orthorhombic SrCu$_2$O$_3$ (space group No. 65)
functional: MACE-MPA-0 (machine-learned potential)
volume: 14 Å³/atom

monoclinic MgHf$_3$S$_6$ (space group No. 12)
functional: r²SCAN+rVV10
volume: 20 Å³/atom

cubic CSe$_2$ (space group No. 205), under 4 GPa
functional: rVV10
volume: 24 Å³/atom

hexagonal SrAg$_4$Zn (space group No. 187)
functional: SevenNet-0 (machine-learned potential)
volume: 22 Å³/atom

In2Ga2AlAs5 (space group I-4m2)
functional: HSE06
volume: 25 Å³/atom

tetragonal SrMgPF (space group No. 129)
functional: HSE06
volume: 20 Å³/atom

hexagonal BaLa$_5$Ga$_3$ (space group No. 193)
functional: r2SCAN
volume: 30 Å³/atom

ZrRhAs (space group F-43m)
functional: LDA
volume: 18 Å³/atom

trigonal MgBe$_2$Sb$_2$ (space group No. 164)
functional: PET-OMat-S (machine-learned potential)
volume: 20 Å³/atom

orthorhombic Cu$_5$Zn$_6$ (space group No. 71)
functional: r2SCAN
volume: 13 Å³/atom

monoclinic MgSn$_2$Pb$_2$Se$_5$ (space group No. 8)
functional: PBEsol
volume: 26 Å³/atom

orthorhombic AgZn$_2$GaO$_4$ (space group No. 42)
functional: PBEsol
remark: doubtful: it relaxed to a cell whose proportions differ from the given one's by over 8%
volume: 13 Å³/atom

rhombohedral ordered In$_{0.5}$Ga$_{0.5}$F$_3$ (space group No. 148)
functional: r2SCAN
volume: 13 Å³/atom

orthorhombic Mo$_2$VReTe$_8$ (space group No. 44), under biaxial strain of +1% in the (010) plane
functional: r²SCAN+rVV10
volume: 26 Å³/atom

trigonal Ho$_2$CN$_2$O$_2$ (space group No. 164), under 20 GPa
functional: PBEsol
volume: 12 Å³/atom

rhombohedral Na$_2$HgSnI$_6$ (space group No. 146)
functional: r²SCAN+rVV10
volume: 39 Å³/atom

orthorhombic Y$_3$Pt$_2$Al$_3$ (space group No. 62)
functional: r2SCAN
volume: 21 Å³/atom

alpha-N$_2$O$_4$
functional: r²SCAN+rVV10
volume: 12 Å³/atom
observed: volume = 12.94 Å³/atom (100 K, diffraction)

monoclinic Nd$_3$Ni$_2$Ta$_3$O$_{14}$ (space group No. 5)
functional: r²SCAN+U
volume: 13 Å³/atom

tetragonal Hf$_2$Cu$_2$AlSiAs$_2$ (space group No. 115)
functional: mBEEF
volume: 16 Å³/atom

tetragonal CaNi$_2$O$_2$ (space group No. 141)
functional: r2SCAN
volume: 13 Å³/atom

hexagonal GaTi$_4$N$_3$ (space group No. 194)
functional: r2SCAN
volume: 11 Å³/atom

CrAs2 (space group P63/mmc)
functional: r²SCAN-L
volume: 17 Å³/atom

tetragonal Nb$_5$Ru (space group No. 123)
functional: r2SCAN
volume: 17 Å³/atom

monoclinic MgRuZn$_3$ (space group No. 10)
functional: r2SCAN
volume: 15 Å³/atom

monoclinic Tb$_2$PtCu (space group No. 11)
functional: r2SCAN
volume: 22 Å³/atom

triclinic C$_{10}$H$_{19}$Cl$_2$N$_5$O$_2$ (space group No. 2)
functional: r²SCAN+rVV10
volume: 9 Å³/atom

tetragonal Zr$_5$Si$_3$ (space group No. 140)
functional: r2SCAN
volume: 19 Å³/atom
observed: Zr5Si3 (P63/mcm): volume = 18.71 Å³/atom (diffraction)

orthorhombic V$_3$AsN (space group No. 63)
functional: r2SCAN
volume: 12 Å³/atom

monoclinic SeS (space group No. 5)
functional: r²SCAN+rVV10
volume: 27 Å³/atom

LaCo3B2 (space group P6/mmm)
functional: r2SCAN
volume: 11 Å³/atom

tetragonal La$_2$Pd$_3$Ga$_4$Si (space group No. 115)
functional: r2SCAN
volume: 20 Å³/atom